DFT results

[r²SCAN] Dy2HfS5 (space group No. 62): mean Dy on-site force constant = 120 N/m, mean Hf on-site force constant = 201 N/m, mean S on-site force constant = 130 N/m
[r2SCAN with spin–orbit coupling] Fe2NbPd6 (space group No. 12): Nb orbital magnetic moment (spin quantization axis along [1 0 0.45]) = -0.005 Bohr magnetons, orbital magnetic moment of niobium with spins along the b axis = -0.009 Bohr magnetons
[r²SCAN] Ca2NiSn8 (space group No. 123): Ca-3d N(EF) per eV per Ca atom = 0.22, Ni-3d N(EF) per eV per Ni atom = 0.47, Sn-5s N(EF) per eV per Sn atom = 0.075, Sn-5p N(EF) per eV per Sn atom = 0.28
[r2SCAN+rVV10] Ag2NpSc2Se6 (space group No. 12): hole effective mass at 5° from the c axis = 0.57 m_0, hole mass 5° off the bc-plane normal = 0.75 m_0, effective hole mass parallel to b = 1.6 m_0
[HSE] Li2S3Sn (space group No. 15): calculated direct band gap = 2.35 eV; vs measured: band gap 2.38 eV
[PET-OMAD-S (machine-learned potential)] AlAu2GaS4 (space group No. 82): formation energy per atom = -0.48 eV per atom
[r²SCAN] NaNbS6 (space group No. 9): average Bader volume per Na atom = 10.2 Å³, average Bader volume per Nb atom = 11.6 Å³, average Bader volume per S atom = 25.2 Å³
[r2SCAN+rVV10] Ba5LaSe6 (space group No. 12): elastic stiffness constant C46 = 14.5 GPa
[HSE06 with spin–orbit coupling] Al2C2Ca (space group No. 164): S_undoped(900 K) = -382 uV/K
[r²SCAN] N7Sc6Ti2 (space group No. 225): 300 K resistivity of 8-nm-wide square nanowires calculated with the r²SCAN functional = 45.8 μΩ-cm
[r²SCAN] Be3Cu28Ge5 (space group No. 8): bulk modulus B0 = 151 GPa
[GGA-PBEsol] Al3BN6Sc2 (space group No. 146), +3% biaxial strain in the (0001) plane: calculated minimum vertical band gap = 3.025 eV
[HSE] SZn (space group No. 186), +1.5% uniaxial strain along [1-100]: calculated minimum vertical band gap = 3.339 eV; vs measured: unstrained SZn (zincblende, F-43m): band gap 3.68 eV (300 K)
[HSE] Cr2O15P5 (space group No. 13): calculated direct band gap = 0.66 eV
[r²SCAN] Pt9RhY2 (space group No. 123): D(EF) = 0.84 per eV per atom
[r²SCAN] CaCu3O13P3 (space group No. 11): formation energy relative to the convex hull = 105 meV atom⁻¹, cohesive energy = 4.85 eV per atom, density ρ = 3.91 g/cm^3